r²SCANh predicts that trigonal MgB12H9 (space group P-3m1, No. 164) has a computed minimum direct band gap of 5.34 eV, a theoretical density of 1.17 g cm⁻³ and a decomposition energy (negative if stable) of -32 meV per atom.
HSE06 gives monoclinic Ca2FeNbO6 (space group P21/c, No. 14) a computed minimum direct band gap of 3.59 eV and a computed band-gap energy (incl. SOC) of 3.52 eV.
HSE06 predicts that triclinic Gd4Zr3O12 (space group P-1, No. 2) has a computed minimum direct band gap of 5.68 eV.
HSE06 gives C6H10S2 (space group P21/c) a computed minimum direct band gap of 4.52 eV and a computed band-gap energy (incl. SOC) of 4.52 eV.
HSE06 gives beta-stannous fluoride (space group P212121, No. 19) a computed minimum direct band gap of 4.91 eV, a computed band-gap energy (incl. SOC) of 4.19 eV and a computed smallest same-k valence-to-conduction gap with SOC of 4.84 eV.
r²SCAN+rVV10 predicts that triclinic C18H8BrClF2O3 (space group P-1, No. 2) has a computed minimum direct band gap of 2.21 eV.
r2SCAN predicts that trigonal ordered Cs1.5Na0.5HgF4 (space group P-3m1, No. 164) has a computed minimum direct band gap of 3.41 eV and a computed band-gap energy (incl. SOC) of 3.30 eV.
HSE06 predicts that hexagonal CsPtO3 (space group P63/mmc, No. 194) has a computed minimum direct band gap of 1.09 eV.
HSE06 predicts that Sr2Hf7O16 (space group R-3) has a computed minimum direct band gap of 6.36 eV, a computed band-gap energy (incl. SOC) of 6.15 eV, a theoretical density of 8.92 g cm⁻³ and a decomposition energy (negative if stable) of -1 meV per atom.
HSE06 predicts that BiMgO3 (space group R3) has a computed minimum direct band gap of 2.63 eV, a computed band-gap energy (incl. SOC) of 1.98 eV and a computed smallest same-k valence-to-conduction gap with SOC of 2.62 eV.
r2SCAN predicts that orthorhombic CuS3Br (space group Pmna, No. 53) has a computed minimum direct band gap of 1.68 eV.
In the lab, AlSi2ON3 (beta-sialon, P63/m) shows a band gap of 6.2 eV (ceramic). HSE06 predicts that monoclinic AlSi2ON3 (space group P21/m, No. 11) has a computed minimum direct band gap of 5.22 eV.
HSE06 gives RbBaAsSe4 (space group P21/m) a computed minimum direct band gap of 1.79 eV and a computed band-gap energy (incl. SOC) of 1.79 eV.
HSE06 gives monoclinic TlIn5Se7 (space group P21/m, No. 11) a computed minimum direct band gap of 0.77 eV and a computed band-gap energy (incl. SOC) of 0.75 eV.
HSE06 predicts that tetragonal K2MnCl4·2H2O (space group I-42m, No. 121) has a computed minimum direct band gap of 5.05 eV.
HSE06 gives cubic CeNiF6 (space group Fm-3m, No. 225) a computed minimum direct band gap of 3.25 eV.
r2SCAN predicts that orthorhombic Zn4Sn3O10 (space group Pmn21, No. 31) has a computed minimum direct band gap of 1.19 eV.
HSE06 gives UP2S6 (space group P42/m) a computed minimum direct band gap of 2.53 eV.
HSE06 predicts that orthorhombic cerium oxyselenide (Ce2O2Se) (space group Pnnm, No. 58) has a computed minimum direct band gap of 2.56 eV.
r²SCAN+U predicts that triclinic Li5Ti2V5O12 (space group P1, No. 1) has a computed minimum direct band gap of 0.87 eV.
HSE06 predicts that CuCoCrO4 (space group P4122) has a computed minimum direct band gap of 2.25 eV.
HSE06 gives TlAg3Br2Cl6 (space group C2/m) a computed minimum direct band gap of 0.75 eV.
HSE06 gives triclinic Li7Mn5O12 (space group P-1, No. 2) a computed minimum direct band gap of 2.89 eV.
r2SCAN gives rhombohedral AmHf(BO3)2 (space group R-3c, No. 167) a computed minimum direct band gap of 1.13 eV and a computed band-gap energy (incl. SOC) of 0.61 eV.